DFT results

Calculations on rhombohedral RhTe6I3 (R-3c) with r²SCAN+rVV10 yield an electrons per atom (filled shells, I 5p) of 5.3 and a band centre from the valence band top (filled shells, I 5p) of -1.85 eV.
With r²SCAN+U, we obtain for monoclinic VTaCa2O6 (P21/c) a hole mass (along b) of 8.5 m_e, a hole mass (at 8° from [10−1]) of 9.0 m_e and a hole mass (at 27° from [101]) of 13 m_e.
Calculations on tetragonal In3Pt12Mn (P4/mmm) with r²SCAN yield a states at the Fermi level per eV per atom of its element (Mn 3d) of 0.37, a states at the Fermi level per eV per atom of its element (Pt 5d) of 0.93, a states at the Fermi level per eV per atom of its element (In 5s) of 0.17 and a states at the Fermi level per eV per atom of its element (In 5p) of 0.11.
Calculations on monoclinic Nb7Se12 (C2/m) with r²SCAN+rVV10 yield an electrons per atom (filled shells, Nb 4d) of 4.2, a band centre from the Fermi level (filled shells, Nb 4d) of -2.63 eV, an electrons per atom (filled shells, Se 4p) of 4.3 and a band centre from the Fermi level (filled shells, Se 4p) of -3.32 eV.
With EAM (force field), we obtain for cubic Co (P4132) (-3.6% equibiaxial strain in (001)) a volume of 11.3 Å³ per atom. As measured, unstrained Co (Fm-3m) has a volume of 11.13 Å³/atom (diffraction).
With r²SCAN, we obtain for tetragonal In3RhY4 (P4/mmm) a states at the Fermi level per eV per atom of its element (Y 4d) of 0.51, a states at the Fermi level per eV per atom of its element (Rh 4d) of 0.70, a states at the Fermi level per eV per atom of its element (In 5s) of 0.039 and a states at the Fermi level per eV per atom of its element (In 5p) of 0.26.
Calculations on tetragonal W4V5Ti (P4/mmm) with r²SCAN yield an interband ε2 (0.5 eV) of 112, an interband ε2 (0.75 eV) of 60, an interband ε2 (1 eV) of 44, an interband ε2 (1.25 eV) of 28, an interband ε2 (1.5 eV) of 22 and an interband ε2 (2 eV) of 22.
With HSEsol, we obtain for monoclinic PbRuYSi (P21/m) a volume of 20.2 Å³ per atom.
Calculations on barium-site lanthanum in orthorhombic Bi2MgBa2 (Cmc21) (4a site (0, 0.03, 0), most favorable growth conditions for the defect) with r²SCAN+rVV10 with HSE06 band edges (remark: further charges may be stable) yield a formation energy with Fermi level in mid gap of -0.06 eV.
Calculations on Si2CN4(100) grown on PbSe(110) with r²SCAN+rVV10 yield a work of separation of 0.59 J/m², a shortest distance across of 2.29 Å and an interface dipole of 1.14 eV.
With GGA-PBEsol, we obtain for monoclinic Mg2CaCs2S4 (C2/m) (remark: doubtful) a hole mass (harmonic mean over directions) of 1.277 m_e.
With r²SCAN, we obtain for tetragonal Al8Ag4Ca (I4/mmm) a volume of 17.6 Å³ per atom.
With r²SCAN, we obtain for Mg2PtGa8 (P4/mmm) an electrons per atom (filled shells, Pt 5d) of 8.9, a band centre from the Fermi level (filled shells, Pt 5d) of -4.45 eV, an electrons per atom (filled shells, Ga 4s) of 1.2, a band centre from the Fermi level (filled shells, Ga 4s) of -6.09 eV, an electrons per atom (filled shells, Ga 4p) of 2.2 and a band centre from the Fermi level (filled shells, Ga 4p) of -4.04 eV.
With r²SCAN, we obtain for cubic Zn4TiZr (F-43m) an elastic constant (C11) of 207 GPa, an elastic constant (C12) of 70.2 GPa and an elastic constant (C44) of 76.5 GPa.
With r²SCAN, we obtain for zinc-blende AlP a mean Bader basin volume (Al) of 6.3 Å³ and a mean Bader basin volume (P) of 34.8 Å³.
With r²SCAN+rVV10, we obtain for CrSiS3 (R-3) an electron effective mass of 1.50 electron masses.
Calculations on amorphous Ge42Sb27Te31 (at.%) with r²SCAN+rVV10 (remark: a learned potential made the glass) yield a density of 5.670 g/cm³, a Young's modulus of 34.508 GPa, a mean coordination of 3.197, a mean bond length of 2.697 Å and a formation energy of 0.101 eV/atom.
Calculations on Ir2Pd (P-3m1) with LDA yield a bulk modulus of 337 GPa.
Calculations on hexagonal SiP2O7 (P63/m) with r²SCAN yield an energy above hull of 6 meV/atom, a cohesive energy of 5.63 eV/atom and a density of 2.89 g/cm³. When SiP2O7 (AIII, monoclinic, P21/c) is measured, the density is 3.046 g/cm³ (single crystal, X-ray density, X-ray diffraction).
Calculations on Ba3Pd4Sn2 (C2/m) with r²SCAN yield a states at the Fermi level of 0.62 per eV per atom.
Calculations on orthorhombic TiCu2Fr2Te4 (C222) with r²SCAN+rVV10 yield a field gradient Vzz (Fr) of -14.8 ×10²¹ V/m², a field gradient's asymmetry (Fr) of 0.03, a field gradient Vzz (Ti) of 0.34 ×10²¹ V/m², a field gradient's asymmetry (Ti) of 0.19, a quadrupole coupling size (Ti) of 2.04 MHz and a highest NQR line (Ti) of 0.436 MHz.
Calculations on tetragonal Sn2Y4N (I4/mmm) with r²SCAN yield a magnetic moment of 0.08 μB per atom.
With r²SCAN, we obtain for Mg5TiPt6 (Immm) an interband ε2 (3 eV) of 13 and an interband ε2 (5 eV) of 6.2.
With r²SCAN+SOC, we obtain for tetragonal Bi4Au4Sr (I4/m) (remark: doubtful: it includes the strain energy of another functional's geometry) a formation energy of -0.23 eV per atom.